Calculated properties

According to Boltzmann equation in r²SCAN, Cs2NaGaF6 [R-3m] has a relative coherence contribution to the lattice thermal conductivity at room temperature (r2SCAN) of 16.85 %, a κ_L,max/κ_L,min at room temperature (r2SCAN, BTE) of 1.11, a minimum over directions of the lattice thermal conductivity κ_l at room temperature from r2SCAN Boltzmann transport of 1.12 W m-1 K-1, a mean relative phonon linewidth at room temperature (r2SCAN) of 4.6 % and a directionally averaged lattice thermal conductivity κ_L at room temperature from the r2SCAN phonon BTE of 1.20 W m-1 K-1. At the r2SCAN level, orthorhombic SrNi₆Zn₆ [Immm] shows a hyperbolic window width of 0.00 eV and a mean imaginary part of the interband dielectric function from 800 to 2500 nm of 45. At the HSE06 + SOC level, electrons in orthorhombic BaBi₂O₆ [Fddd] shows a maximum PF/τ at room temperature of 2.7 ×10¹⁰ W/(m K² s), a maximum PF/τ at 600 K of 7.3 ×10¹⁰ W/(m K² s) and a maximum PF/τ at 900 K of 13 ×10¹⁰ W/(m K² s). At the r2SCAN level, monoclinic Ba₃IrO₆ [C2/m] shows a rate of change of the band gap with pressure of -3.2 meV/GPa, a calculated bandgap volume deformation potential α_V of 0.32 eV, a calculated volume deformation potential of the minimum direct band gap of 0.05 eV, a slope of ln(magnetic moment) vs. ln(volume) of 0.10 and an inverse volume compressibility of 97.9 GPa. At the r2SCAN level, hexagonal Zr₆MnAs₂ [P6̄2m] shows a V_zz(Mn) of 2.55 ×10²¹ V/m², a quadrupole asymmetry parameter for manganese of 0.02, an absolute value of eQV_zz/h at the manganese nucleus of 20.4 MHz, a frequency of the uppermost Mn NQR line of 6.11 MHz, a V_zz(As) of 0.41 ×10²¹ V/m² and a quadrupole asymmetry parameter for arsenic of 0.04. At the r2SCAN level, LaLuGa2O6 [Ibca] shows a volume of 12.8 A^3/atom. At the r2SCAN level, amorphous Si77Zr14B9 oxide (remark: a learned potential made the glass) shows a zero-frequency dielectric constant of 4.786. According to r²SCAN+rVV10, monoclinic InGeF₅ [C2/m] has an elastic modulus c11 of 25.9 GPa, an elastic modulus c12 of 8.4 GPa, an elastic modulus c13 of 26.2 GPa, an elastic modulus c22 of 207 GPa, an elastic modulus c23 of 25.6 GPa and an elastic modulus c33 of 53.4 GPa. According to r2SCAN, a-Co–Fe–P (47 at.% Co, 30 at.% Fe and 23 at.% P) (remark: a learned potential made the glass) has a specific heat capacity in the harmonic approximation at 500 K of 0.465 kJ/(kg K) and a specific heat capacity in the harmonic approximation at 600 K of 0.470 kJ/(kg K). At the r²SCAN-L level, cubic CaMgCo₄ [F4̄3m] shows an average DOS within approximately ±0.2 eV of the Fermi level of 1.048 states/eV per atom, a spin polarization around the Fermi energy of -76.59 % and a maximum atom-resolved spin moment of 1.589 Bohr magnetons. At the HSE06+D3 level, C7H8O2Te [P-1] (-1.5% uniaxial strain along [010]) shows a calculated minimum direct band gap of 2.981 eV, an energy difference ΔE with respect to the unstrained lattice of 0.270 meV atom⁻¹ and a uniaxial stress σ (positive in tension) of -0.346 GPa. At the r2SCAN level, tetragonal Ti₂CoNiPt₂Al₂ [P4̄m2] shows a N(E_F) including spin-orbit coupling of 0.44 per eV per atom and an E_coh (SOC) of 5.35 eV/atom. According to r2SCAN, orthorhombic YbF₃ (temperature: 300 K) has a phonon frequency below which 50% of the heat is carried for a grain size of 100 nm of 65 cm^-1 and a phonon frequency below which 90% of the heat is carried for a grain size of 100 nm of 197 cm^-1. At the r²SCAN+rVV10 level, a film of monoclinic CuAl(001) on cubic SrTiO₃(100) shows a shortest nearest-neighbour distance across the interface of 1.86 Å and an interface dipole of -0.12 eV. According to PBEsol, rhombohedral CdMg₃STe₃ [R3m] has a calculated band-gap energy of 1.59 eV. According to MACE-MPA-0 (machine-learned potential), the (101) surface of tetragonal PdNiSn₄ [P4/mmm] (film thickness 11.0 Å) has a specific surface energy of 0.53 J/m2. In experiments on unstrained ZnCd2Se3 (alloy, P63mc), the band gap is 1.99 eV (295 K, photoluminescence). At the r2SCAN level, ZnCd2Se3 [P3m1] (-3% uniaxial strain along [0001]) shows a calculated minimum direct band gap of 1.185 eV. According to r2SCAN, orthorhombic NiSi₂P₃ [Imm2] has a vibrational free energy F_vib at T = 50 K of 58 meV atom⁻¹, a vibrational free energy F_vib at T = 100 K of 56 meV atom⁻¹, a vibrational free energy F_vib at T = 200 K of 47 meV atom⁻¹, a vibrational free energy F_vib at T = 298 K of 29 meV atom⁻¹, a vibrational free energy F_vib at T = 600 K of -62 meV atom⁻¹ and a vibrational free energy F_vib at T = 1000 K of -240 meV atom⁻¹. According to r²SCAN+rVV10, triclinic RbNa₂NbBr₈ [P1̄] has an energy above the ground-state hull of 110 meV atom⁻¹, an E_coh of 3.16 eV/atom and a density ρ of 3.48 g/cc. At the r²SCAN+rVV10 level, triclinic C₃H₁₄F₅N [P1̄] shows a hole effective mass at 22° from the b axis of 6.7 m0, a hole effective mass at 13 degrees from the crystallographic a direction of 9.5 m0 and a hole eff. mass (11° from [111̄]) of 37 m0. According to r²SCAN+rVV10 with HSE06 band edges, tetragonal Ba₃TiS₅(001) with a monoclinic Ga₂O₃(100) overlayer has a valence band offset (Ga₂O₃ relative to Ba₃TiS₅) of -3.34 eV and a conduction band offset (Ga₂O₃ relative to Ba₃TiS₅) of -1.38 eV. At the r²SCAN+rVV10 level, C7H5BrO3 [P-1] shows a m*_DOS (electrons) of 5.9 m0, a N_c at room temperature of 3.6e+20 cm^-3, an energy separation between the two lowest conduction bands of 0.20 eV, a hole mass of 11 m0, a valence band DOS mass of 12 m0 and an effective density of states in the valence band at room temperature of 1e+21 cm^-3. According to r2SCAN, orthorhombic Y₆Fe₂Ga [Immm] has a calculated band-gap energy of 0.00 eV. At the r2SCAN level, orthorhombic AuSn [Immm] (remark: doubtful: it relaxed to a cell whose proportions differ from the given one's by over 8%) shows an average DOS within approximately ±0.4 eV of the Fermi level of 0.469 states/eV per atom.